{"formula": "Heusler Co₂FeSn", "sg": "Fm-3m", "xc": "DFT-r2SCAN", "largest atomic magnetic moment [μ_B]": 3.19, "magnetization [T]": 1.32, "absolute DOS spin polarization at EF [%]": 100, "E(lowest non-FM order) − E(FM) [meV per magnetic atom]": 152, "measured": "Co2FeSn (Fm-3m): saturation moment per atom 1.295 μB (film, 5 K, magnetometry)"}
{"formula": "KCuHfSe2S", "sg": "Cmcm", "xc": "DFT-r2SCAN", "average on-site IFC (K) [N/m]": 28, "average on-site IFC (Cu) [N/m]": 74, "average on-site IFC (Hf) [N/m]": 133, "average on-site IFC (Se) [N/m]": 116, "average on-site IFC (S) [N/m]": 127}
{"formula": "IrO₄Sr₂", "sg": "I4₁/acd", "case": "neutral missing strontium atom, Sr-rich conditions", "xc": "DFT-r2SCAN", "defect formation energy (no ionic relaxation) [eV]": 7.09, "change in total magnetization [μ_B]": 2.2}
{"formula": "Br₃CuRb₂", "sg": "Pnma", "case": "neutral interstitial copper, supercell of 48 atoms", "xc": "DFT-r2SCAN", "largest displacement of a host atom [Å]": 0.238}
{"formula": "Ba3SeF3", "sg": "R-3", "xc": "r2SCAN+rVV10 shifted to the HSE06 gap", "long-wavelength refractive index": 2.27, "ε_inf": 5.15, "refractive index n (λ = 589 nm)": 1.79, "birefringence in the long-wavelength limit": 0.230, "optical birefringence at 589 nm": 0.338, "threshold energy for direct absorption of 1 per micrometer [eV]": 1.03}
{"formula": "m-HfO₂", "case": "substitutional silicon impurity at the hafnium site paired with a nitrogen interstitial defect", "xc": "DFT-HSE06", "remark": "the host may rearrange around Si_Hf–N_i(-3)", "(1-/3-) transition level above the valence band [eV]": 3.65, "(1-/3-) transition level below the conduction band [eV]": 2.04}
{"formula": "Au₃P₄Sc₂", "sg": "P4/mmm", "xc": "r2SCAN+rVV10", "mass density [g/cm³]": 7.79, "decomposition energy ΔEd (compound minus competing phases) [meV atom⁻¹]": 284, "cohesive energy per atom [eV per atom]": 4.31, "density of states at the Fermi level [per eV per atom]": 0.26}
{"formula": "Fe₃GeZr₂", "sg": "P6₃/mmc", "xc": "DFT-r2SCAN", "d(log moment)/d(log volume)": 1.71, "bulk modulus B [GPa]": 134}
{"formula": "Li₃Se₂TaTe₂", "sg": "Cmm2", "xc": "DFT-PBEsol", "lowest q = 0 optical phonon frequency ν_opt (minus sign if imaginary) [cm-1]": 34.45, "mean electronic dielectric constant ε∞": 4.012, "directionally averaged long-wavelength refractive index": 2.003}
{"formula": "Mn2TiAl", "sg": "Fm-3m", "case": "double counting: fixed, bands: r2scan, kelvin: 600", "xc": "r2SCAN+DMFT at 600 K with a fixed double counting", "minimum of the magnetic-ion character at the VBM and at the CBM (DMFT, 0 if gapless or if the gap is set by a wide band) [%]": 0.00}
{"formula": "NiBr2", "sg": "R-3m", "xc": "r2SCAN+U+rVV10", "bulk modulus B [GPa]": 28, "measured": "bulk modulus 26.8 GPa"}
{"formula": "Br₇Na₃Tc", "sg": "Cm", "xc": "r2SCAN+rVV10", "E_hull [meV atom⁻¹]": 57, "cohesive energy per atom [eV per atom]": 3.04, "mass density [g/cm³]": 3.86}